Calculated properties

Q: What does DFT-r2SCAN give for Rb3InP2 (Ibam)?
A: The atomic volume is 34.7 Å3/atom.

Q: What does DFT-PBE give for silicon carbide (P-6m2)?
A: The atomic volume is 21.4 Å3/atom.
As measured, SiC (R3m) has a volume of 10.34 Å³/atom (diffraction).

Q: What does DFT-r2SCAN give for MgPH (Ama2)?
A: The atomic volume is 17.6 Å3/atom.

Task: estimate the GFN1-xTB (tight binding) result for diamond cubic tin (at 4 GPa).
Answer: atomic volume 32.4 Å3/atom
In the lab, Sn (Fd-3m) at ambient pressure shows a volume of 34.19 Å³/atom (diffraction).

Q: What does DFT-PBE give for lanthanum monochloride (Fm-3m)?
A: The atomic volume is 25.1 Å3/atom.

Q: What does r2SCAN+rVV10 give for Th2SiTe2 (P-3m1)?
A: The atomic volume is 34.9 Å3/atom.

Q: What does DFT-r2SCAN give for TlBa2TaO6 (R-3)?
A: The atomic volume is 14.9 Å3/atom.

Task: estimate the DFT-HSE06 result for monoclinic calcium ferrate(IV).
Answer: atomic volume 10.6 Å3/atom

Task: estimate the DFT-r2SCAN result for LiCeB (P-62m).
Answer: atomic volume 16.2 Å3/atom

Task: estimate the DFT-r2SCAN result for LaIrO3 (Cmcm).
Answer: atomic volume 12.5 Å3/atom

Q: What does DFT-PBE give for Mg3In2Te6 (C2)?
A: The atomic volume is 36.1 Å3/atom.

Q: What does r2SCAN+rVV10 give for BeInN (P4/nmm)?
A: The atomic volume is 13.2 Å3/atom.

Q: What does PET-OMat-S (machine-learned potential) give for TiNiGe half-Heusler (at 3 GPa)?
A: The atomic volume is 14.8 Å3/atom.

Q: What does DFT-r2SCAN give for BaPbLaF7 (Imm2)?
A: The atomic volume is 16.0 Å3/atom.

Q: What does DFT (LDA) give for Sr3SnTe4 (Pm-3m)?
A: The atomic volume is 33.9 Å3/atom.

Task: estimate the DFT-PBEsol result for tetragonal lead titanate (P4mm) (-2.4% biaxial strain in the (001) plane).
Answer: atomic volume 13.1 Å3/atom
In experiments on unstrained PbTiO3 (P4mm), the volume is 12.62 Å³/atom (298 K, diffraction).

Task: estimate the r2SCAN+rVV10 result for Ba2PdUO6 (I4/m).
Answer: atomic volume 15.5 Å3/atom

Q: What does DFT-r2SCAN give for La6IrIn2 (P-62m)?
A: The atomic volume is 31.6 Å3/atom.

Q: What does r2SCAN+rVV10 give for Cs2BaHg2F4 (P-1)?
A: The atomic volume is 27.1 Å3/atom.

Q: What does PET-OMAD-S (machine-learned potential) give for TiWRuAl (F-43m)?
A: The atomic volume is 14.8 Å3/atom.

Q: What does DFT-PBEsol give for LiZr2N3 (C2/m)?
A: The atomic volume is 11.5 Å3/atom.

Q: What does r2SCAN+rVV10 give for Hg3I2Br (I4/mmm)?
A: The atomic volume is 33.5 Å3/atom.

Task: estimate the DFT-r2SCAN result for CsCaAuHg3 (P6/mmm).
Answer: atomic volume 31.5 Å3/atom

Task: estimate the MACE-MPA-0 (machine-learned potential) result for rock-salt BaTe (Fm-3m) (+1.5% uniaxial strain along [110]).
Answer: atomic volume 44.7 Å3/atom
In experiments on unstrained BaTe (Fm-3m), the volume is 42.62 Å³/atom (diffraction).

Q: What does DFT-r2SCAN give for Ni10Rh3H5 (C2/m)?
A: The atomic volume is 8.9 Å3/atom.

Q: What does DFT (LDA) give for Li3Ba2Mg (P63/mmc)?
A: The atomic volume is 30.6 Å3/atom.

Q: What does DFT (LDA) give for WMoCSi (P3m1)?
A: The atomic volume is 12.1 Å3/atom.

Q: What does r2SCAN+rVV10 give for Rb2TeSe2 (Cmc21)?
A: The atomic volume is 34.5 Å3/atom.

Task: estimate the PBEsol+D3 result for Nowotny–Juza lithium zinc arsenide.
Answer: atomic volume 16.6 Å3/atom

Task: estimate the DFT-PBEsol result for Cu (Fm-3m).
Answer: atomic volume 11.3 Å3/atom
Measurements on it find a volume of 11.79 Å³/atom (293 K, diffraction).

Task: estimate the rev-vdW-DF2 result for yttrium phosphide (Fm-3m).
Answer: atomic volume 22.5 Å3/atom
Experimentally, it has a volume of 22.57 Å³/atom (diffraction).

Task: estimate the HSEsol result for KAgS (P63/mmc).
Answer: atomic volume 24.2 Å3/atom